LAK predicts that Pb2HfZrO6 (P4/mmm) has a volume of 14.5 Å³ per atom.
r²SCAN+rVV10 predicts that NaGaI3Br (P2_1/c) has a volume of 37.7 Å³ per atom.
r²SCAN+rVV10 gives Rb3PtSb (Cmcm) a volume of 39.3 Å³ per atom.
r²SCAN+rVV10 predicts that NiBi2 (Fm-3m) has a volume of 23.8 Å³ per atom.
r²SCAN+rVV10 gives CsCl-type LiPb a volume of 21.8 Å³ per atom. In experiments on it, the volume is 21.84 Å³/atom (diffraction).
r²SCAN predicts that BiGa(BO3)2 (R-3) has a volume of 10.6 Å³ per atom.
r²SCAN gives Cs15Mn2O3 (P-6) a volume of 100.2 Å³ per atom.
r²SCAN+rVV10 predicts that KSrGaH6 (F-43m) has a volume of 12.1 Å³ per atom.